Simulation summary

r²SCAN+U gives UB4O8 [C2/c] (at 300 K) a median MFP of heat-carrying phonons of 70 nm, a κ-weighted median phonon speed of 3.2 km s⁻¹ and a median heat-carrier lifetime of 21 ps.

PBE+D3 predicts that cubanite (CuFe2S3) (remark: D3 may have made this false) has a μ_spin(Fe) of 2.53 Bohr magnetons. Measurements on it find an ordered moment of 3.2 μB (orthorhombic cubanite, single crystal, for Fe, neutron diffraction).

r²SCAN+rVV10 gives NaCl-type SrTe (T = 300 K) a cubic anharmonic force as a percentage of the harmonic force at classical thermal displacements of 19, a percentage contribution of four-phonon processes to the scattering of heat-carrying phonons of 16 and a coherence contribution to lattice thermal conductivity in percent of 0.00.

r2SCAN meta-GGA predicts that ordered BeGeAs1.5P0.5 [C2, monoclinic] (remark: signs depend on the cell's orientation) has a piezoelectric constant e14 of -0.08 C/m², a piezoelectric constant e16 of 0.12 C/m², a piezoelectric constant e21 of 0.15 C/m², a piezoelectric constant e22 of 0.02 C/m², a piezoelectric constant e23 of -0.07 C/m² and a piezoelectric constant e25 of -0.10 C/m².

GW (G0W0@r²SCAN) predicts that ZnFeRhO4 [Imma, orthorhombic] has a theoretical direct band gap of 1.93 eV, a theoretical band gap in the presence of spin-orbit coupling of 1.93 eV, a Z factor at the valence band edge of 0.71 and a Z factor at the conduction band edge of 0.64.

r²SCAN+rVV10 with HSE06 band edges predicts that an AlInP2(112) [P-4m2] [zincblende (110)]/BAs(110) [F-43m] junction has a VBO (AlInP2 relative to BAs) of -0.59 eV and a CBO (AlInP2 relative to BAs) of -0.15 eV.

r2SCAN meta-GGA gives Ta2Ge [I4/mcm] a modulus of rigidity of 97.4 GPa, a Young's modulus (Y) of 254 GPa, a Poisson ratio of 0.30, a ρ_calc of 14.4 g cm⁻³, a bulk modulus −V(∂P/∂V) of 214 GPa and an elastic anisotropy (universal index) of 0.40.

r²SCAN+rVV10 predicts that C10H12N4O5S [P1, triclinic] has a ratio of bulk to shear moduli (K/G) of 2.46, a longitudinal sound velocity v_L of 4.23 km s⁻¹, a shear sound velocity of 2.17 km s⁻¹, a mean acoustic wave velocity of 2.43 km s⁻¹, a T_Debye of 346 K and a κ_L,min of 1.1 W/m·K.

HSE06 hybrid DFT predicts that the (100) surface of Ba2HgAsSb [P21/m] (15.3 Å film) has a surface ionization energy of 3.24 eV.

r2SCAN meta-GGA predicts that sulvanite-type Cu3TaS4 has an asymmetry parameter of the electric field gradient at S of 0.00, an absolute value of eQV_zz/h at the sulfur nucleus of 7.37 MHz and a highest nuclear quadrupole resonance frequency of sulfur of 3.69 MHz.

r2SCAN meta-GGA gives YScSb [P4/nmm, tetragonal] an elastic stiffness C11 of 121 GPa, an elastic stiffness C12 of 57.0 GPa, an elastic stiffness C13 of 37.5 GPa, an elastic stiffness C33 of 154 GPa, an elastic stiffness C44 of 43.2 GPa and an elastic stiffness C66 of 66.9 GPa.

r²SCAN+rVV10 gives Pnma LaCrO3(100) on P4/nmm TmOI(001) an ideal work of separation (W_sep) of 0.35 J/m^2, a shortest nearest-neighbour distance across the interface of 3.39 Å and a potential step due to the interface dipole of 0.25 eV.